r²SCAN predicts that Au6AlGe in I4/mmm has a mean atoms-in-molecules (AIM) charge on Au of -0.39 e, a mean atoms-in-molecules (AIM) charge on Al of 1.79 e and a mean atoms-in-molecules (AIM) charge on Ge of 0.53 e. In the lab, SrO (Fm-3m) shows a volume of 17.18 Å³/atom (diffraction). r²SCAN predicts that rock salt strontia in Fm-3m has an atomic volume of 17.2 Å^3/atom. r2SCAN+U+rVV10 predicts that Sr2CuO2I2 in I4/mmm has a largest local moment of 0.58 μB, a saturation magnetic polarisation Js of 0.00 T and an energy of the lowest non-ferromagnetic order relative to the ferromagnetic state of -157 meV per magnetic atom. r2SCAN with HSE06 band edges gives a N_O center in LiScO₂ (lithium scandate) in I4₁/amd a N_unpaired (q = +2) of 1, a N_unpaired (q = +1) of 2, a N_unpaired (q = 0) of 1 and a N_unpaired (q = -1) of 0.00.